Computed values

r2SCAN run on tetragonal Pt2CuIn (space group P4/mmm, No. 123) finished: energy above the hull (EAH) = 9 meV atom⁻¹, crystal binding energy relative to isolated atoms = 4.84 eV/atom, N(EF) = 0.26 per eV per atom, Sommerfeld parameter γ from the bare DOS at EF = 2.40 mJ/(mol K²), crystal density = 15.31 g/cm³, formation energy per atom including spin-orbit coupling = -0.401 eV/atom
r2SCAN run on monoclinic V2Rh6Pt (space group C2/m, No. 12) finished: energy above the hull (EAH) = 77 meV atom⁻¹, crystal binding energy relative to isolated atoms = 5.62 eV/atom, N(EF) = 1.08 per eV per atom, Sommerfeld parameter γ from the bare DOS at EF = 22.86 mJ/(mol K²), crystal density = 12.32 g/cm³, formation energy per atom including spin-orbit coupling = -0.328 eV/atom
PBEsol+DMFT run on monoclinic RhNiSi3Ge (space group P2/m, No. 10) finished: electronic specific-heat coefficient γ = 3.318 mJ/(mol K²)
PBEsol+DMFT run on monoclinic TaW2Ti (space group C2/m, No. 12) finished: electronic specific-heat coefficient γ = 11.788 mJ/(mol K²)
r2SCAN run on tetragonal SrCu6Sb2 (space group P4/mmm, No. 123) finished: energy above the hull (EAH) = 75 meV atom⁻¹, crystal binding energy relative to isolated atoms = 3.57 eV/atom, N(EF) = 0.32 per eV per atom, Sommerfeld parameter γ from the bare DOS at EF = 6.84 mJ/(mol K²), crystal density = 7.23 g/cm³, formation energy per atom including spin-orbit coupling = -0.204 eV/atom
PBEsol+DMFT run on Cr3S4 (space group R-3) finished: electronic specific-heat coefficient γ = 15.393 mJ/(mol K²)
PBEsol+DMFT run on tetragonal La4Ru4Si3Ge (space group I4mm, No. 107), at 1.5 GPa finished: electronic specific-heat coefficient γ = 22.55 mJ/(mol K²)
PBEsol+DMFT run on tetragonal YCo2Si2(100) surface (space group I4/mmm, No. 139), 3.8 Å film finished: electronic specific-heat coefficient γ = 16.910 mJ/(mol K²)
r2SCAN run on orthorhombic MgRhPt (space group Imma, No. 74) finished: energy above the hull (EAH) = 155 meV atom⁻¹, crystal binding energy relative to isolated atoms = 4.73 eV/atom, N(EF) = 0.48 per eV per atom, Sommerfeld parameter γ from the bare DOS at EF = 3.39 mJ/(mol K²), crystal density = 10.84 g/cm³, formation energy per atom including spin-orbit coupling = -0.446 eV/atom
PBEsol+DMFT run on trigonal Ta2NbGe3C6 (space group P3m1, No. 156) finished: electronic specific-heat coefficient γ = 7.24 mJ/(mol K²)
r2SCAN run on orthorhombic Nb3IrN (space group Cmcm, No. 63) finished: energy above the hull (EAH) = 62 meV atom⁻¹, crystal binding energy relative to isolated atoms = 7.05 eV/atom, N(EF) = 0.71 per eV per atom, Sommerfeld parameter γ from the bare DOS at EF = 8.40 mJ/(mol K²), crystal density = 10.96 g/cm³, formation energy per atom including spin-orbit coupling = -0.810 eV/atom
r2SCAN run on Ca2NiSi (space group Amm2) finished: energy above the hull (EAH) = 73 meV atom⁻¹, crystal binding energy relative to isolated atoms = 3.78 eV/atom, N(EF) = 0.39 per eV per atom, Sommerfeld parameter γ from the bare DOS at EF = 3.64 mJ/(mol K²), crystal density = 2.95 g/cm³
PBEsol+DMFT run on cubic CoNi7 (space group Fm-3m, No. 225), -1% biaxial strain in the (001) plane finished: electronic specific-heat coefficient γ = 172.72 mJ/(mol K²)
r2SCAN run on Mo2Zn2Al7 (space group C2/m) finished: energy above the hull (EAH) = 79 meV atom⁻¹, crystal binding energy relative to isolated atoms = 3.76 eV/atom, N(EF) = 0.37 per eV per atom, Sommerfeld parameter γ from the bare DOS at EF = 9.5 mJ/(mol K²), crystal density = 4.93 g/cm³
r2SCAN run on tetragonal Hf2Ru5GaB2 (space group P4/mbm, No. 127) finished: energy above the hull (EAH) = 0.0 meV atom⁻¹, crystal binding energy relative to isolated atoms = 6.65 eV/atom, N(EF) = 0.58 per eV per atom, Sommerfeld parameter γ from the bare DOS at EF = 13.7 mJ/(mol K²), crystal density = 12.01 g/cm³, formation energy per atom including spin-orbit coupling = -0.704 eV/atom
r2SCAN run on monoclinic NaTl3Cu4Te2O12 (space group C2/m, No. 12) finished: Cv(50 K) = 123 J/(mol K), Cv(100 K) = 224 J/(mol K), Cv(200 K) = 365 J/(mol K), Cv(298 K) = 442 J/(mol K), Cv(600 K) = 517 J/(mol K), Cv(1000 K) = 537 J/(mol K)
r2SCAN run on Y3Ir2Si4 (space group C2/m) finished: energy above the hull (EAH) = 39 meV atom⁻¹, crystal binding energy relative to isolated atoms = 6.04 eV/atom, N(EF) = 0.40 per eV per atom, Sommerfeld parameter γ from the bare DOS at EF = 8.46 mJ/(mol K²), crystal density = 7.53 g/cm³, formation energy per atom including spin-orbit coupling = -1.008 eV/atom
r2SCAN+rVV10, quasi-harmonic to first order, at constant pressure, with the electrons' part, if any run on monoclinic Sc4GeTe4 (space group C2/m, No. 12) finished: Cp(300 K) from r2SCAN = 217.8 J/(mol K)
PBEsol+DMFT run on HfTi2Zn (space group P4/mmm) finished: electronic specific-heat coefficient γ = 13.300 mJ/(mol K²)
PBEsol+DMFT run on monoclinic Zr4TiO5 (space group C2/m, No. 12) finished: electronic specific-heat coefficient γ = 8.85 mJ/(mol K²)
PBEsol+DMFT run on Ru3Co4Ga (space group P4/mmm), on the lattice of Fe3Co4Ga finished: electronic specific-heat coefficient γ = 82.08 mJ/(mol K²)
r2SCAN+rVV10 run on orthorhombic BaAu2SnSe4 (space group I222, No. 23) finished: vibrational contribution to the entropy at 50 K = 84.0 J/(mol K), vibrational contribution to the entropy at 100 K = 172.8 J/(mol K), vibrational contribution to the entropy at 200 K = 292.0 J/(mol K), vibrational contribution to the entropy at 298 K = 368.0 J/(mol K), vibrational contribution to the entropy at 600 K = 504.8 J/(mol K), vibrational contribution to the entropy at 1000 K = 606.4 J/(mol K)
r2SCAN run on Sr2CaPtO6 (space group P21/c) finished: vibrational contribution to the entropy at 50 K = 20 J/(mol K), vibrational contribution to the entropy at 100 K = 67 J/(mol K), vibrational contribution to the entropy at 200 K = 160 J/(mol K), vibrational contribution to the entropy at 298 K = 235 J/(mol K), vibrational contribution to the entropy at 600 K = 390 J/(mol K), vibrational contribution to the entropy at 1000 K = 513 J/(mol K)
PET-OMAD-S (machine-learned potential) run on orthorhombic CaPtO3 (space group Cmcm, No. 63) finished: mean coefficient of linear thermal expansion at T = 300 K = 7.957 ppm/K, average Grüneisen parameter at 300 K = 1.332, heat capacity at 300 K under constant pressure = 96.40 J/(mol K), entropy at 298.15 K = 92.35 J/(mol K) [lab value: Grüneisen parameter = 1.16 (291 K, expansion and compression by neutron powder diffraction)]
r2SCAN run on tetragonal Ti4VGa3 (space group I4/mcm, No. 140) finished: energy above the hull (EAH) = 0.0 meV atom⁻¹, crystal binding energy relative to isolated atoms = 4.48 eV/atom, N(EF) = 0.44 per eV per atom, Sommerfeld parameter γ from the bare DOS at EF = 8.32 mJ/(mol K²), crystal density = 5.93 g/cm³
r2SCAN run on monoclinic La4NiPt2 (space group C2/m, No. 12) finished: energy above the hull (EAH) = 57 meV atom⁻¹, crystal binding energy relative to isolated atoms = 5.31 eV/atom, N(EF) = 0.68 per eV per atom, Sommerfeld parameter γ from the bare DOS at EF = 11.27 mJ/(mol K²), crystal density = 8.30 g/cm³, formation energy per atom including spin-orbit coupling = -0.761 eV/atom
r2SCAN run on monoclinic Cu2(CH4N2S)(CN)2 (space group P2_1, No. 4) finished: vibrational contribution to the entropy at 50 K = 34 J/(mol K), vibrational contribution to the entropy at 100 K = 87 J/(mol K), vibrational contribution to the entropy at 200 K = 181 J/(mol K), vibrational contribution to the entropy at 298 K = 256 J/(mol K), vibrational contribution to the entropy at 600 K = 420 J/(mol K), vibrational contribution to the entropy at 1000 K = 561 J/(mol K)
r2SCAN run on tetragonal SrCuAs2 (space group P4/nmm, No. 129) finished: energy above the hull (EAH) = 68 meV atom⁻¹, crystal binding energy relative to isolated atoms = 3.52 eV/atom, N(EF) = 0.54 per eV per atom, Sommerfeld parameter γ from the bare DOS at EF = 5.12 mJ/(mol K²), crystal density = 5.77 g/cm³
r2SCAN run on orthorhombic MgAgAs (space group Pnma, No. 62) finished: energy above the hull (EAH) = 100 meV atom⁻¹, crystal binding energy relative to isolated atoms = 2.83 eV/atom, N(EF) = 0.007 per eV per atom, Sommerfeld parameter γ from the bare DOS at EF = 0.051 mJ/(mol K²), crystal density = 6.03 g/cm³
PBEsol+DMFT run on tetragonal Hf4CrN4 (space group I4/m, No. 87) finished: electronic specific-heat coefficient γ = 15.939 mJ/(mol K²)
PBEsol+DMFT run on orthorhombic V4C3O (space group Cmmm, No. 65) finished: electronic specific-heat coefficient γ = 11.616 mJ/(mol K²)
PBEsol+DMFT run on orthorhombic LuNiAl2 (space group Cmcm, No. 63) finished: electronic specific-heat coefficient γ = 4.064 mJ/(mol K²)